## PtIrSc2 in P4/mmm, tetragonal
r2SCAN results
bandwidth of hyperbolic dispersion: 0.00 eV
average interband dielectric loss factor ε″ over the 800–2500 nm band: 30

## Y8Si3Te3S in R-3m, rhombohedral
r2SCAN+rVV10 results
unscreened intraband plasma energy: 2.35 eV
smallest principal Drude plasma energy ħω_p: 2.00 eV
energy of the lowest plasmon mode: 15.18 eV
solar absorptivity of the opaque material: 60 %
VLT (10 nm film): 42 %
bandwidth of hyperbolic dispersion: 0.00 eV

## NbVMn2 in P4/mmm
r2SCAN results
elastic stiffness constant C11: 153 GPa
elastic stiffness constant C12: 52.1 GPa
elastic stiffness constant C13: 51.0 GPa
elastic stiffness constant C33: 156 GPa
elastic stiffness constant C44: 60.1 GPa
elastic stiffness constant C66: 52.7 GPa

## MoSe3 in Cmcm
HSE06 results
density of states within about 0.2 eV of the Fermi energy: 0.337 states/eV per atom

## NiAs2O6 in P-31m, trigonal
r2SCAN results
average volume per atom: 10 A^3/atom

## Cd4OS3 in Pmn2_1, orthorhombic, at T = 300 K
r2SCAN results
cubic-to-harmonic force ratio in percent at classical thermal displacements: 25
4ph percentage of the scattering rate of heat-carrying modes: 21
off-diagonal contribution to lattice thermal conductivity in percent: 2

## Na2SnO3 in C2/c, electrons
HSE06 + SOC results
S (300 K, doping 1e+18 cm⁻³): -358 uV/K
S (300 K, doping 1e+19 cm⁻³): -173 uV/K
S (300 K, doping 1e+20 cm⁻³): -50 uV/K

## RuCo4Sc in F-43m, cubic
r2SCAN results
EFG tensor eigenvalue V_zz for Sc: 0.00 ×10²¹ V/m²
EFG tensor eigenvalue V_zz for Co: -4.65 ×10²¹ V/m²
quadrupole asymmetry parameter for cobalt: 0.00
abs(C_Q) for Co: 47.2 MHz
max. NQR freq. (Co): 10.1 MHz
EFG tensor eigenvalue V_zz for Ru: 0.00 ×10²¹ V/m²

## Ba6PS2I3 in C2/m, monoclinic
r2SCAN+rVV10 results
elastic stiffness constant C44: 27.5 GPa
elastic stiffness constant C55: 27.6 GPa
elastic stiffness constant C66: 19.7 GPa
elastic stiffness constant C15: -13.1 GPa
elastic stiffness constant C25: 12.8 GPa
elastic stiffness constant C35: -0.3 GPa

## Ti4NbZn3 in Pmmm
r2SCAN results
elastic stiffness constant C11: 185 GPa
elastic stiffness constant C12: 99.2 GPa
elastic stiffness constant C13: 77.9 GPa
elastic stiffness constant C22: 154 GPa
elastic stiffness constant C23: 114 GPa
elastic stiffness constant C33: 164 GPa

## TiO2 (101) (I4_1/amd)/tetragonal BaWO4 (101) heterojunction
r2SCAN+rVV10 with HSE06 band edges results
valence band discontinuity ΔE_v (positive if higher in the film): 0.860 eV
conduction band discontinuity ΔE_c (positive if higher in the film): -1.76 eV

## ZrLu2O5 in Cmcm, orthorhombic, at T = 600 K
r2SCAN results
cubic-to-harmonic force ratio in percent at classical thermal displacements: 20
4ph percentage of the scattering rate of heat-carrying modes: 10
off-diagonal contribution to lattice thermal conductivity in percent: 8

## NiP4O12 in P-1, triclinic
r2SCAN+U results
calculated density: 2.74 g cm⁻³

## KAgO2 in Pmmm
r2SCAN shifted to the HSE06 gap results
calculated absorption onset energy minus bandgap: 0.96 eV
energy at which direct absorption first reaches 10 per micrometre: 3.60 eV
α_dir(589 nm): 0.00 per μm
ideal solar conversion efficiency of a 0.5 micron thick PV cell without phonon-assisted absorption: 2.7 %

## C13H8N2OTe in C2, monoclinic
r2SCAN+rVV10 results
calculated smallest same-k valence-to-conduction gap with SOC: 1.54 eV

## W3NbS4Se4 in P-6m2, hexagonal, neutral v_{Se} defect (site 1 of 2), 36-atom simulation cell
TM results
density of states within about 0.4 eV of the Fermi energy: 0.257 states/eV per atom

## Pbca PdS2(001) on Imma SiB3(110)
r2SCAN+rVV10 with HSE06 band edges results
valence band discontinuity ΔE_v (positive if higher in the film): 0.52 eV
conduction band discontinuity ΔE_c (positive if higher in the film): -0.77 eV

## InSc2Se in R-3m, rhombohedral
r2SCAN results
calculated E_g: 0.0 eV

## AlAu4Mg5 in P4/mmm, tetragonal
r2SCAN results
orbital-resolved DOS at E_F for Au 5d (eV⁻¹ per Au atom): 0.050
orbital-resolved DOS at E_F for Al 3p (eV⁻¹ per Al atom): 0.46

## FeN2Se2 in C2/m
r2SCAN+rVV10 results
log-log slope of magnetic moment versus volume: 0.41
bulk modulus B: 13.4 GPa

## Ga6Ni4Ba in P-6m2, hexagonal
r2SCAN results
ε_1 at 633 nm: -10
ε_2 at 633 nm: 18

## Mo2TaO6 in P4_2nm, tetragonal
r2SCAN+U results
conduction-band effective mass: 6.00 m_e

## FeSrGe in P4/nmm, tetragonal
r2SCAN results
EFG tensor eigenvalue V_zz for Ge: 2.09 ×10²¹ V/m²
quadrupole asymmetry parameter for germanium: 0.03
abs(C_Q) for Ge: 9.88 MHz
max. NQR freq. (Ge): 1.65 MHz

## vertical MoSeS/PdSe2 heterostructure of monolayers
r2SCAN+rVV10 with HSE06 band edges results
remark: this method failed a lab check: barrier for holes
valence band discontinuity ΔE_v (positive if higher in the bottom layer): 0.290 eV

## strontium aluminate in P6_3, hexagonal
r2SCAN results
frequency of the strongest IR mode: 824 1/cm
I_IR of the strongest band: 712 km/mol
sum of IR intensities: 4187 km/mol
highest polar LO phonon frequency: 935 1/cm

## WZr4N5 in R-3m, rhombohedral
MACE-MPA-0 (machine-learned potential) results
C44: 134.4 GPa
ν_VRH: 0.315
polycrystalline longitudinal sound velocity: 6.773 km s⁻¹
polycrystalline transverse sound velocity: 3.518 km s⁻¹
elastic Debye temperature θ_D: 513.9 K

## MoPt2 in Immm, -1.5% uniaxial strain along [100]
r2SCAN results
lattice parameter a: 2.718 angstrom
b: 3.985 angstrom
lattice parameter c: 8.310 angstrom
calculated density: 17.93 g cm⁻³
average nearest-neighbor distance ⟨d_NN⟩: 2.717 angstrom
minimum first-shell distance around Mo: 2.718 angstrom
observed: MoPt2 (Immm): a = 2.748, b = 3.915, c = 8.238 Å (diffraction, on the paper's own axes)

## V2FePt in P4/mmm
r2SCAN results
bandwidth of hyperbolic dispersion: 0.00 eV
average interband dielectric loss factor ε″ over the 800–2500 nm band: 45

## Ga3Pt9B4 in P-62c, hexagonal
r2SCAN results
imaginary part of the dielectric constant due to interband transitions at 0.5 eV: 42
imaginary part of the dielectric constant due to interband transitions at 0.75 eV: 33
imaginary part of the dielectric constant due to interband transitions at 1 eV: 31
imaginary part of the dielectric constant due to interband transitions at 1.25 eV: 32
imaginary part of the dielectric constant due to interband transitions at 1.5 eV: 21
imaginary part of the dielectric constant due to interband transitions at 2 eV: 18

## Hg4BaF12 in Im-3m, cubic
r2SCAN results
DOS at the Fermi level (SOC included): 0.29 per eV per atom

## silver aluminum diselenide in P3m1, trigonal
LDA (VWN) results
calculated direct band gap: 0.820 eV
observed: AgAlSe2 (chalcopyrite, I-42d): band gap = 2.55 eV

## Sn2GaSc8 in C2/m, monoclinic
r2SCAN results
Sn 5s electron count per atom (filled states): 1.4
normalized first moment of the occupied Sn 5s projected density of states about E_F: -8.00 eV
Sn 5p electron count per atom (filled states): 3.4
normalized first moment of the occupied Sn 5p projected density of states about E_F: -2.68 eV